Computed values

A 2D slab of iron telluride Fe₂Te (P3̄m1) (layer count 2) was studied in r2SCAN+SOC, where its DOS within ~0.2 eV of E_F equals 0.609 states/eV per atom, its maximum spin magnetic moment on a single atom equals 2.754 μB and its magnitude of the largest atomic orbital magnetic moment equals 0.066 μB.
Ba₃Cu₂Sc₂O₅S₂ (I4/mmm) was studied in HSE06, where its theoretical energy gap equals 2.97 eV. In experiments on Ba3Cu2Sc2O5S2 (I4/mmm), the band gap is 3.27 eV (powder, diffuse reflectance).